Simulation summary

[DFT-r2SCAN] tetragonal HfCrRh14 [P4/mmm]: calculated band-gap energy = 0.00 eV
[an optimally tuned hybrid with spin-orbit coupling] orthorhombic ZnSiN2 [Pna21]: calculated band-gap energy = 5.44 eV
[DFT-r2SCAN] monoclinic SmTbY2N4 [P2/m] (remark: 4f levels left out): calculated band-gap energy = 0.39 eV
[DFT-HSE06] ilmenite-type silver metaantimonate: calculated band-gap energy = 1.82 eV; vs measured: optical gap = 2.5 eV (at room temperature, by spectroscopic ellipsometry, on a pressed pellet)
[DFT-HSE06] monoclinic Ag4HgGe2S7 [Cc]: calculated band-gap energy = 1.64 eV
[DFT-HSE06] rhombohedral magnesium hafnate (MgHfO3) [R3c]: calculated band-gap energy = 6.93 eV
[DFT-HSE06] rhombohedral NiFeO3 [R3]: calculated band-gap energy = 1.55 eV
[DFT-HSE06] orthorhombic Ir2Al [Pnma]: calculated band-gap energy = 0.00 eV